At the r²SCAN level, the barium calcium telluride BaCa$_{3}$Te$_{4}$ [Pm$\bar{3}$m] shows an average volume per atom of 36 A^3/atom.

At the rSCAN level, tetragonal silicon(IV) sulfide [I$\bar{4}$2d] shows an average volume per atom of 22 A^3/atom. Experiment gives it a volume of 21.34 Å³/atom (diffraction).

According to r²SCAN, the tantalum molybdenum carbide Ta$_{5}$MoC$_{4}$ [P4mm] has an average volume per atom of 12 A^3/atom.

At the r2SCAN+rVV10 level, Si$_{2}$Se$_{3}$ [R$\bar{3}$] shows an average volume per atom of 26 A^3/atom.

According to r²SCAN, ThCmO$_{4}$ [I4$_{1}$/amd] has an average volume per atom of 14 A^3/atom.

According to GGA-PBEsol, Ba$_{2}$SnSiS$_{6}$ [C2] has an average volume per atom of 26 A^3/atom.

According to mBEEF, CsRb$_{2}$WO$_{3}$F$_{3}$ [R3] has an average volume per atom of 20 A^3/atom.

According to r²SCAN, the iron cobalt germanide Fe$_{6}$CoGe [R$\bar{3}$m] has an average volume per atom of 12 A^3/atom.

According to SOGGA11, Y$_{4}$Fe$_{4}$InGa intermetallic [C2/m] has an average volume per atom of 21 A^3/atom.

At the r2SCAN+rVV10 level, C$_{12}$H$_{22}$N$_{10}$O$_{8}$ [P$\bar{1}$] shows an average volume per atom of 8 A^3/atom.

At the PET-MAD-S 1.6 (machine-learned potential) level, the sodium thallium sulfide NaTlS$_{2}$ [R3m] shows an average volume per atom of 23 A^3/atom.

At the r²SCAN level, Cu$_{6}$Au$_{2}$Zn intermetallic [C2/m] shows an average volume per atom of 14 A^3/atom.

At the r2SCAN+rVV10 level, the actinium aluminum iodide AcAlI [P$\bar{3}$m1] shows an average volume per atom of 36 A^3/atom.

At the r²SCAN level, ScRhZn intermetallic [P$\bar{6}$2m] shows an average volume per atom of 16 A^3/atom.

According to GGA-PBEsol, HfZrB4 [Immm] has an average volume per atom of 10 A^3/atom.

At the HSE12 level, CdPt5As [P4/mmm] shows an average volume per atom of 16 A^3/atom.